Calculated properties

r²SCAN+rVV10 predicts that Al2GaB6 (R-3m, No. 166) has a volume of 8.8 Å³/atom.

HSE06+D3 gives bcc sulphur hexafluoride (remark: doubtful: two programs disagree under rVV10) a volume of 13.8 Å³/atom. Experimentally, SF6 (C2/m) has a volume of 12.64 Å³/atom (diffraction).

r²SCAN+U predicts that LiNpICl4 (C2/m, No. 12) has a volume of 35.7 Å³/atom.

MACE-MPA-0 (machine-learned potential) gives CoNi2Pt3Al6 (Pm, No. 6) a volume of 13.3 Å³/atom.

r²SCAN predicts that NiRhAl2 (P4/mmm, No. 123) has a volume of 12.6 Å³/atom.

r²SCAN predicts that CaMg4Zn4P6 (P-3m1) has a volume of 18.5 Å³/atom.

r²SCAN gives FeNi6Rh (P-6m2, No. 187) a volume of 11.2 Å³/atom.

r²SCAN predicts that SrPtAl4 (Pmma) has a volume of 20.0 Å³/atom.

r²SCAN predicts that La2FeC2 (Pnma, No. 62) has a volume of 17.9 Å³/atom.

MACE-MPA-0 (machine-learned potential) gives Rb2PbCd2Se4 (C2/m, No. 12) (under 4 GPa) a volume of 28.6 Å³/atom.

r²SCAN predicts that Ba2ScO3F (I4mm, No. 107) has a volume of 16.6 Å³/atom.

r²SCAN+U predicts that YCu3(OH)6Cl3 (P-3m1, No. 164) has a volume of 11.7 Å³/atom.

MS-B86bl gives Sc3PtGa5 (P-62m, No. 189) a volume of 17.5 Å³/atom.

LDA predicts that IrCuZnSn (I-4m2) has a volume of 14.3 Å³/atom.

HSE06+D3(BJ) predicts that BiSb3S4TeSe (Cm) has a volume of 25.3 Å³/atom.

r²SCAN gives Sb2AlPAs2 (P3m1) (at 3 GPa) a volume of 27.2 Å³/atom.